| Crystal | Symmetry | System | Method | Remark | Result | measured |
|---|---|---|---|---|---|---|
| I4/mmm Pt₂Si(112)/P6₃/m Si₃N₄(101̄0), lattice match 2 | - | - | r2SCAN+rVV10 | - | shortest distance across 1.72 Å; interface dipole -0.829 eV | - |
| rhombohedral cobalt gallium germanide (Co₄Ga₃Ge) | R3 | - | r2SCAN | - | formation energy -0.12 eV per atom | - |
| MoTe2 | P-6m2 | - | r2SCAN + spin-orbit coupling | The undoped crystal's own electrons and holes change the coefficient by 10 μV/K or more up to 10¹⁹ per cm³ at 900 K, and the second set's often at heavier doping and lower temperature too. Those values hang on the gap, and on giving electrons and holes the same relaxation time. r2SCAN usually makes a gap too narrow. HSE06 gives these bands a gap of 1.25 eV | undoped Seebeck coefficient (a, 600 K) -112 μV/K; undoped Seebeck coefficient (a, 900 K) -88 μV/K; undoped Seebeck coefficient (c, 600 K) -805 μV/K; undoped Seebeck coefficient (c, 900 K) -593 μV/K | - |
| FeV2S4 | P1 | - | r2SCAN | - | magnon bandwidth 323 meV | - |
| rhombohedral GaAl₆N₃P₄ | R3m | - | r2SCAN | - | formation energy -0.65 eV per atom | - |
| tetragonal PrAgOSe | P4/nmm | - | r2SCAN | - | volume 19.8 Å³ per atom | - |
| tetragonal intermetallic MgAg₂Cu | I4/mmm | ε_biax = -2.4% in the (110) plane | HSE06 | - | lowest optical phonon at the zone centre (negative if imaginary) 91.18 cm⁻¹ | - |
| La5SnGe2 | Fmmm | neutral O interstitial, 32-atom cell, from the pure elements | PBEsol | doubtful: this method may have relaxed the cell to another structure than the given one | formation energy -5.74 eV | - |
| cubic intermetallic ScNiCuAl | F4̄3m | - | r2SCAN | - | reflectance (450 nm) 36 %; reflectance (550 nm) 49 %; reflectance (633 nm) 52 %; reflectance (650 nm) 54 % | - |
| Sr2NF | Fd-3m | - | r2SCAN | - | energy above hull 0.0 meV/atom; cohesive energy 4.38 eV/atom; density 4.59 g/cm³ | - |
| tetragonal NH₄Te₂ | I4̄2m | - | r2SCAN+rVV10 | - | reflectance (450 nm) 68 %; reflectance (550 nm) 69 %; reflectance (633 nm) 69 %; reflectance (650 nm) 69 % | - |
| orthorhombic cesium europium iron oxide (CsEuFeO₃) | Cmcm | - | HSE06 | - | theoretical gap of one spin 4.26 eV | - |
| MgHfZn | P4/nmm | (100) surface, 6.4 Å film | PBEsol | - | theoretical band gap 0.00 eV | - |
| LaIr2Al2B | P4/mmm | - | LDA | - | density of states within about 0.2 eV of the Fermi level 0.672 states/eV per atom | - |
| monoclinic cesium yttrium iridium telluride (Cs₃YIr₂Te₆) | C2/m | (001) surface | r2SCAN | about 2.2 eV more on a face of like energy | surface semilocal ionisation energy 0.94 eV; surface semilocal electron affinity -0.10 eV | - |
| triclinic C₂₈H₂₄CoN₄O₁₀ | P1̄ | - | r2SCAN+rVV10 | - | electrons per atom (filled shells, N 2p) 2.1; band centre from the valence band top (filled shells, N 2p) -7.74 eV; electrons per atom (filled shells, H 1s) 0.6; band centre from the valence band top (filled shells, H 1s) -7.41 eV; electrons per atom (filled shells, Co 3d) 7.2; band centre from the valence band top (filled shells, Co 3d) -1.75 eV | - |
| (S8)3(AsI3) | R3m | - | r2SCAN+rVV10 | - | volume 27.1 Å³ per atom | volume = 27.84 Å³/atom (diffraction) |
| 1T-ZrS₂ | - | free carriers (electrons) | HSE06 + spin-orbit coupling | - | highest power factor over relaxation time (with a coefficient of at least 100 microvolt per K, 300 K) 24 ×10¹⁰ W/(m K² s) | - |
| monoclinic intermetallic Co₂Pt₃Ni₃ | Cm | - | PBEsol+DMFT | - | largest lasting moment of a d shell in the paramagnet 1.415 μB; largest instantaneous moment of a d shell 1.840 μB; mass enhancement of the quasiparticles 2.774 | - |
| tausonite (SrTiO₃) | - | Cr(Sr) | r2SCAN with HSE06 band edges | The perfect crystal gains by a distortion that a defect or a carrier set off in another calculation, so it is probably unstable at 0 K, and these numbers are for the undistorted form | unpaired electrons (charge +4) 0.00; unpaired electrons (charge +3) 1; unpaired electrons (charge +1) 3; unpaired electrons (charge 0) 4 | - |
| P-6m2 WN(10-10) on I4/mmm TaNi2(112) | - | - | r2SCAN+rVV10 | - | work of separation 3.16 J/m²; shortest distance across 1.90 Å; contact potential 1.17 eV | - |
| monoclinic potassium lanthanum palladium oxide (KLaPdO₃) | C2/m | - | r2SCAN + spin-orbit coupling | The undoped crystal's own electrons and holes change the coefficient by 10 μV/K or more up to 10¹⁹ per cm³ at 600 K and up to 10²⁰ at 900 K, and the second set's often at heavier doping and lower temperature too. Those values, of which some even have their sign reversed, hang on the gap, and on giving electrons and holes the same relaxation time. r2SCAN usually makes a gap too narrow. HSE06 gives these bands a gap of 2.19 eV | undoped conductivity over relaxation time (600 K) 0.032 ×10¹⁸ per Ω m s; undoped conductivity over relaxation time (900 K) 0.47 ×10¹⁸ per Ω m s | - |
| tetragonal Ti₂MnCoPt₂Ga₂ | P4̄m2 | - | r2SCAN | - | sizes of spin moments (with spin-orbit coupling, Ti) 0.26 μB; sizes of spin moments (with spin-orbit coupling, Mn) 3.43 μB; sizes of spin moments (with spin-orbit coupling, Co) 1.71 μB; net spin moment (with spin-orbit coupling) 1.28 μB per formula unit | - |
| tetragonal BePbGe₂P₄ | I4̄ | - | r2SCAN | - | lowest optical phonon at the zone centre (negative if imaginary) 54.44 cm⁻¹ | - |